Calculated properties

CeCu2Sn2 (P4/nmm)
functional: r²SCAN
formation energy: -0.44 eV per atom

ordered Cs2AgAs0.5Sb0.5 (Amm2)
functional: GGA-PBEsol
formation energy: -0.38 eV per atom

TiAl3-type VPt3
functional: rev-vdW-DF2
formation energy: -0.46 eV per atom
experiment: formation enthalpy -110 kJ/mol (direct synthesis calorimetry at 1473 K)

WAg8 (I4/mmm)
functional: optB88-vdW
remark: doubtful: it includes the strain energy of another functional's geometry
formation energy: 0.32 eV per atom

KAgPuCl6 (P-31c)
functional: r2SCAN+U
formation energy: -1.79 eV per atom

Lu15BiO16Se8 (Cm)
functional: r2SCANh
formation energy: -3.23 eV per atom

KTlOsF6 (C2)
functional: r²SCAN
formation energy: -2.20 eV per atom

Ga4BNP4 (R3m)
functional: GGA-PBEsol
formation energy: -0.21 eV per atom

ordered In0.4Ga0.6Sb (Cm)
functional: PET-OMat-S (machine-learned potential)
formation energy: -0.12 eV per atom

Ba2CuO3 (Immm)
functional: r²SCAN
formation energy: -2.19 eV per atom

ScCo4Bi (F-43m)
functional: r²SCAN
formation energy: 0.01 eV per atom

Au5Ag (P4/mmm)
functional: SOGGA
formation energy: -0.03 eV per atom

HoPtBi (F-43m)
functional: r²SCAN
formation energy: -1.18 eV per atom

Sr3Ga2As4 (C2/c)
functional: r2SCAN+rVV10
formation energy: -1.06 eV per atom

Y6Pd2N (P21/c)
functional: r²SCAN
formation energy: -0.83 eV per atom

ScGeO2(BO3) (Cc)
functional: r²SCAN
formation energy: -2.60 eV per atom

SrMg2Pt (Cmcm)
functional: GGA-PBEsol
formation energy: -0.58 eV per atom

Ca2CuAg (Amm2)
functional: r²SCAN
formation energy: -0.19 eV per atom

Y2CoNi3P4 (P-4m2)
functional: r²SCAN
formation energy: -1.04 eV per atom

La0.75Sr0.25Rh2Ge2 (I4/mmm), configurationally random alloy
functional: r²SCAN
formation energy: -0.94 eV per atom

AgCuF4 (I4/mcm)
functional: r²SCAN
formation energy: -1.54 eV per atom

InGaPAs (Pmc21)
functional: GGA-PBEsol
formation energy: -0.26 eV per atom

LaAsO4 (P6222)
functional: r2SCAN0
formation energy: -2.63 eV per atom
experiment: LaAsO4 (P21/c): formation enthalpy -1556.9 kJ/mol (298 K)

ordered Na0.5Li1.5ThSe3 (C2/m)
functional: r²SCAN
formation energy: -1.70 eV per atom